Simulation summary

| formula | symmetry | method | entropy of lattice vibrations at 50 K [J/(mol K)] | entropy of lattice vibrations at 100 K [J/(mol K)] | entropy of lattice vibrations at 200 K [J/(mol K)] | entropy of lattice vibrations at 298 K [J/(mol K)] | entropy of lattice vibrations at 600 K [J/(mol K)] | entropy of lattice vibrations at 1000 K [J/(mol K)] | expt. |
|---|---|---|---|---|---|---|---|---|---|
| HfS₃ (hafnium trisulphide) | P2₁/m | r2SCAN+rVV10 | 9.6 | 32.8 | 77.2 | 110.8 | 176.0 | 226.0 | - |
| Pd₃P₂Se₆S₂ | P-3m1 | r2SCAN+rVV10 | 65 | 165 | 325 | 438 | 651 | 814 | - |
| stronadelphite (S-FAP) (Sr5(PO4)3F) | - | DFT-r2SCAN | 38 | 132 | 309 | 445 | 743 | 991 | - |
| PtSn₃S₈ | R-3m | r2SCAN+rVV10 | 32 | 97 | 230 | 332 | 529 | 679 | - |
| SrIn₃ | P6₃/mmc | DFT-r2SCAN | 44.0 | 97.6 | 162.0 | 201.2 | 270.4 | 321.2 | - |
| Mn₂Au | I4/mmm | DFT-r2SCAN | 12.3 | 38.4 | 80.1 | 108.0 | 158.7 | 196.8 | - |
| AcOCl | P4/nmm | DFT-r2SCAN | 10.5 | 32.4 | 68.7 | 94.2 | 143.7 | 181.2 | - |
| Cs₂Li₂ThTe₄ | C2/m | r2SCAN+rVV10 | 86.4 | 186.3 | 316.8 | 400.5 | 553.5 | 666.9 | - |
| CrPS₄ (chromium phosphorus tetrasulfide) | P-1 | r2SCAN+rVV10 | 13.8 | 42.6 | 102.0 | 148.8 | 243.6 | 317.4 | - |
| LaPd | Cmcm | DFT-r2SCAN | 20.2 | 47.0 | 79.2 | 98.6 | 133.2 | 158.6 | - |
| Y₃O₂F₅ | Pnma | DFT-r2SCAN | 12 | 52 | 146 | 223 | 381 | 505 | - |
| AgGeF₅ | C2/c | DFT-r2SCAN | 26.6 | 66.5 | 135.1 | 188.3 | 297.5 | 383.6 | - |
| YMnSi | P4/nmm | DFT-r2SCAN | 5.1 | 23.7 | 60.3 | 86.7 | 136.5 | 174.3 | - |
| SrMgAsF | P4/nmm | DFT-r2SCAN | 11.2 | 38.8 | 88.4 | 123.6 | 190.4 | 240.8 | - |
| Sr₂Pd₂Al | Fdd2 | DFT-r2SCAN | 32.0 | 86.0 | 160.0 | 207.5 | 293.0 | 356.0 | - |
| Ba₃TeSe₂ | P-3m1 | r2SCAN+rVV10 | 49.8 | 126.6 | 222.0 | 279.6 | 383.4 | 459.6 | - |
| MgGaON | Pca2₁ | DFT-r2SCAN | 2.0 | 11.6 | 37.6 | 62.4 | 120.4 | 168.4 | - |
| Ca4MgSi2N6 | Fddd | DFT-r2SCAN | 10 | 51 | 144 | 229 | 416 | 572 | - |
| alpha-aluminum oxide hydroxide (AlO(OH)) | - | DFT-r2SCAN | 0.4 | 3.2 | 17.6 | 34.8 | 80.4 | 122.4 | standard entropy 35.3 J/(mol K) (at 298 K) |
| VSiO(PO₄)₂ | P4/ncc | r2SCAN+U | 12 | 46 | 121 | 191 | 358 | 506 | - |
| Ba₃SrBiO₆ | R-3 | DFT-r2SCAN | 42 | 120 | 250 | 343 | 524 | 661 | - |
| MnAsSe₄ | C2/m | r2SCAN+rVV10 | 24.0 | 74.4 | 157.2 | 212.4 | 313.8 | 389.4 | - |
| Sr₃O₂(SO₄) | Cmc2₁ | DFT-r2SCAN | 34 | 89 | 180 | 248 | 394 | 513 | - |
| BaPtIrO₆ | P312 | DFT-r2SCAN | 23.4 | 62.1 | 133.2 | 194.4 | 328.5 | 438.3 | - |
| ZnMnCr4Te8 | F-43m | r2SCAN+rVV10 | 69 | 196 | 393 | 522 | 760 | 938 | - |
| Rb₂NaHoF₆ | I4/m | DFT-r2SCAN | 56 | 141 | 267 | 354 | 519 | 645 | - |
| Y₂InSbO₇ | Imma | DFT-r2SCAN | 13 | 55 | 145 | 222 | 388 | 521 | - |
| PuH₂CP₂O₆ | C2/m | DFT-r2SCAN | 13 | 47 | 115 | 174 | 318 | 446 | - |
| Na₂Sb₄O₇ | C2/c | DFT-r2SCAN | 40 | 109 | 233 | 330 | 532 | 692 | - |
| K₆MgO₄ | P6₃mc | DFT-r2SCAN | 29 | 101 | 232 | 326 | 507 | 645 | - |
| La₂CuZnAs₂O₂ | P-4m2 | DFT-r2SCAN | 32.0 | 93.6 | 193.6 | 263.2 | 395.2 | 496.0 | - |
| K₂CN₂ (potassium carbodiimide) | C2/m | DFT-r2SCAN | 13.0 | 45.0 | 97.0 | 133.0 | 205.0 | 262.5 | - |